Experimental results

formula	unit cell volume (measured) [Å³]
MgB2 (hexagonal AlB2-type (C32), P6/mmm, Z = 1, powder XRD)	29.05
In9Se14 (P63/m, Z = 2, 100 K, diffraction)	1692
Cd2As2O7 (C2/m, 22 atoms per cell, 293 K, diffraction)	298.1
Fe3B (high-temperature, Ni3P type, I-4, 32 atoms per cell)	321.9